r²SCAN+rVV10 predicts that AgRhS2 (R-3m) has a ΔHf of -0.5 eV per atom.

r²SCAN gives VZn3 deposited on ZnTe(001) an interfacial energy γ of 0.99 J/m^2.

r²SCAN predicts that LiLuPtSn (F-43m) (remark: without LO-TO splitting) has an ω_max(Γ) of 333 1/cm.

r²SCAN predicts that Ca2Ge7O16 (P-4b2) has a single-axis rms displacement u_rms (Ca, 298 K) of 0.094 Å, a single-axis rms displacement u_rms (Ge, 298 K) of 0.068 Å and a single-axis rms displacement u_rms (O, 298 K) of 0.086 Å.

r²SCAN predicts that Sc3FeCo2 (P4/mmm) has a mean atomic volume of 16 A^3/atom.

r²SCAN gives RbLaGe(CN2)4 (I-4) a ΔHf of -0.4 eV per atom.

r²SCAN gives nickel digermanide (NiGe2) (Cmce) (temp. 300 K) a 100 × F_cubic/F_harmonic at classical thermal displacements of 21, a four-phonon scattering as a percentage of all scattering of heat-carrying phonons of 7 and a wave-like tunneling share of κL in percent of 9.

PET-OMat-S (machine-learned potential) gives ordered ZnS0.25Te0.75 (Cm) a ΔHf of -0.5 eV per atom.

PBEsol+DMFT predicts that Ta2MnCuPt12 (I4/mmm) has a calculated band gap Eg of 0.0 eV.

RPA@r²SCAN predicts that MoRuSi (P-6m2) has a ΔHf of -0.3 eV per atom.

r²SCAN predicts that SrSnSe2F (P4/nmm) has a mean atomic volume of 24 A^3/atom.

r²SCAN gives Nb2Pd2Pt (Immm) a ρλ product along the least favorable axis of 18.8 ×10⁻¹⁶ Ω m².

r²SCAN gives Fr2KCuF6 (Fm-3m) a main component Vzz of the EFG tensor at F of 12.6 ×10²¹ V/m² and an asymmetry parameter of the electric field gradient at F of 0.00.

r²SCAN gives Mg4In3 (P6_3/m) an unscreened Drude plasma frequency ħω_p of 6.26 eV, a minimum unscreened plasma energy over polarizations of 6.15 eV, a lowest plasmon energy of 11.34 eV, a quasi-static Q_LSPR (−ε1/ε2) at 633 nm of 2.5, a solar absorptance αs (opaque) of 11 % and a T_lum (film thickness 10 nm) of 17 %.

r²SCAN+U predicts that TlMgUCl6 (P-31c) has a per-atom electron population of the occupied Tl(6s) states of 2.0, an occupied Tl 6s band center relative to the valence band maximum of -5.06 eV, a per-atom electron population of the occupied Tl(6p) states of 0.6, a per-atom electron population of the occupied U(6d) states of 1.6, a per-atom electron population of the occupied U(5f) states of 3.2 and an occupied U 5f band center relative to the valence band maximum of -0.06 eV.

r²SCAN gives La2FeIn (P4/mmm) (remark: doubtful: it relaxed to a cell whose proportions differ from the given one's by over 8%) a reflectance R at λ = 589 nm of 58.52 %, a n at 589 nm of 3.268, an absorption index k at 589 nm of 3.646, a n at 193 nm of 0.896 and an absorption index k at 193 nm of 1.973.

r²SCAN gives Sc3Pd4Zn4 (Immm) a nearest-neighbour Pd–Zn distance of 2.50 Å and a nearest-neighbour Sc–Pd distance of 2.83 Å.

HSE06 gives zincblende beryllium selenide (F-43m) (-1.2% equibiaxial strain in (111)) (remark: without LO-TO splitting) an ω_max(Γ) of 530 1/cm. In experiments on BeSe (F-43m), the highest zone-centre phonon is 501 cm⁻¹ (film, Raman scattering).

r²SCAN+rVV10 predicts that YCu2ScTe4 (P2/m) (temp. 300 K) has a phonon frequency below which 50% of the heat is carried of 30 1/cm and a phonon frequency below which 90% of the heat is carried of 93 1/cm.

r²SCAN predicts that sodium ozonide (NaO3) (Imm2) has an elastic tensor component C11 of 35.4 GPa, an elastic tensor component C12 of 27.1 GPa, an elastic tensor component C13 of 17.2 GPa, an elastic tensor component C22 of 89.2 GPa, an elastic tensor component C23 of 22.0 GPa and an elastic tensor component C33 of 36.8 GPa.

PBEsol+DMFT at 600 K with a fixed double counting predicts that V2Pd5Cu (Cmmm) (double counting: fixed, bands: pbesol, kelvin: 600) has a magnetic-ion contribution to the states at the poorer edge of the DMFT gap (0 if there is no gap or a wide band sets it) of 0.00 %.

DD-PBE0 predicts that barium zirconium oxide (BaZrO3) (I4/mcm) has a calculated minimum direct band gap of 5.050 eV. In the lab, BaZrO3 (cubic perovskite, Pm-3m) shows a smallest direct gap of 4.89 eV (UV-visible transmittance).

r²SCAN with HSE06 band edges predicts that a Ga_Ti center in Al4TiO8 (C2/m) (remark: further charges may be stable) has an E_ZPL (electron capture, initial charge 0) of 2.57 eV, a relaxation energy for electron capture in charge state 0 of 1.32 eV, an average vibrational quantum for electron capture by a centre of charge 0 of 70 meV, a lower limit of the Huang-Rhys parameter for electron capture at q = 0 of 18.8, a classical barrier height Eb for radiationless electron capture at defect charge 0 of 0.30 eV and an emission maximum assuming radiative electron capture by a center of charge 0 of 1.26 eV.

r²SCAN predicts that NaSn4(PO4)3 (R3c) has a main component Vzz of the EFG tensor at Na of 0.55 ×10²¹ V/m², an asymmetry parameter of the electric field gradient at Na of 0.00, a magnitude of CQ(Na) of 1.39 MHz, a position of the highest-frequency peak in the sodium NQR spectrum of 0.697 MHz, a main component Vzz of the EFG tensor at P of -0.35 ×10²¹ V/m² and an asymmetry parameter of the electric field gradient at P of 0.72.

r²SCAN predicts that BaPd4SbAs2 (P4/mmm) has a Fermi-level density of states g(EF) in the presence of SOC of 0.47 per eV per atom.

r²SCAN predicts that Al2Ti3Si2O13 (P312) has a compression modulus of 193 GPa.

r²SCAN predicts that MnCuAu6 (C2/m) has a magnitude of the Mn spin magnetic moment with spin-orbit coupling of 4.31 Bohr magnetons.

r²SCAN+rVV10 gives EuAu2Cl8 (I422) a ⟨V_Bader⟩(Eu) of 18.6 Å3, a ⟨V_Bader⟩(Au) of 19.8 Å3 and a ⟨V_Bader⟩(Cl) of 27.0 Å3.

TM gives Hg3Sn2Se5 (I4/mmm) an average DOS within approximately ±0.2 eV of the Fermi level of 0.278 states/eV per atom.

PBEsol gives V3Mn2Fe (P4/mmm) a transverse sound velocity vt of the polycrystalline aggregate of 3.775 km s⁻¹ and a ΘD (elastic) of 558.9 K.

r²SCAN predicts that Ag3AuF8 (C222) has a largest magnetic moment from the spin density integrated over an atomic sphere of 0.33 Bohr magnetons.

r²SCAN gives NaYMgWO6 (P2_1) (remark: signs depend on the cell's orientation) a lattice contribution to the linear electro-optic coefficient r12 of 1.87 pm/V, a lattice contribution to the linear electro-optic coefficient r41 of -0.69 pm/V, a lattice contribution to the linear electro-optic coefficient r52 of -0.53 pm/V, a lattice contribution to the linear electro-optic coefficient r32 of 0.51 pm/V, a lattice contribution to the linear electro-optic coefficient r61 of 0.10 pm/V and a lattice contribution to the linear electro-optic coefficient r22 of 0.46 pm/V.